DFT results

Compound & Symmetry & experiment & Theory & Remark & Result \\
\hline
Eu$_2$K$_2$OS$_2$ & I4/mmm & - & PBE & - & largest atom-resolved magnetic moment 6.58 μB; magnetic polarization J 0.88 T; absolute spin polarisation at the Fermi level 88 %; lowest energy among non-FM spin configurations, referenced to FM 0.0 meV per magnetic atom \\
CdCl2-type NiBr2 & R-3m & ordered moment 2 μB (CdCl2 type, for Ni) & r2SCAN+rVV10 & - & largest atom-resolved magnetic moment 1.53 μB; magnetic polarization J 0.00 T; lowest energy among non-FM spin configurations, referenced to FM -1.8 meV per magnetic atom \\
CrSBr & Pmmn & ordered moment 3.09 μB (orthorhombic FeOCl-type, for Cr, 1.8 K, neutron powder diffraction), saturation moment per atom 0.9167 μB (orthorhombic layered van der Waals, single crystal, in a saturating field, magnetization) & r2SCAN & the magnetic order is undecided & largest atom-resolved magnetic moment 2.79 μB; magnetic polarization J 0.50 T; lowest energy among non-FM spin configurations, referenced to FM 0.0 meV per magnetic atom \\
Eu2Pd3AuGa4 & P-4m2 & - & r2SCAN & the magnetic order is undecided & largest atom-resolved magnetic moment 6.82 μB; magnetic polarization J 0.00 T; absolute spin polarisation at the Fermi level 0.0 %; lowest energy among non-FM spin configurations, referenced to FM -1 meV per magnetic atom \\